Calculated properties

Compound, Space group, Case, Theory, Volume [Å³/atom], measured
Cs3K3PbI8, "R-3m, No. 166", -, r²SCAN+rVV10, 51.3, -
RhSeBr, "C2/m, No. 12", -, r²SCAN+rVV10, 22.5, -
YHf2Ga9, "P4/mmm, No. 123", -, r2SCAN meta-GGA, 17.5, -
Ba2Pt4BiSb3, P-4m2, -, r²SCAN+rVV10, 24.4, -
CaCrO4, "Cmcm, No. 63", -, r2SCAN meta-GGA, 15.2, CaCrO4 (I41/amd): volume 13.89 Å³/atom (diffraction)
Ge3Si2C3, Fmm2, -, vdW-DF2, 14.8, -
Si2CGe, "Pmm2, No. 25", -0.75% uniaxial strain along [010], r2SCAN meta-GGA, 15.5, -
ZrTaSe2Te2, P3m1, -, r²SCAN+rVV10, 26.3, -
cubic perovskite SrFeO3, -, +1.5% uniaxial strain along [001], MACE-MPA-0 (machine-learned potential), 12.1, -
Ba8RhPtAu2, P2/m, -, r2SCAN meta-GGA, 45.6, -
AgNiSn, "F-43m, No. 216", -, PET-OMat-S (machine-learned potential), 18.7, -
Ba2AgAu6Ga, R-3m, -, r2SCAN meta-GGA, 25.4, -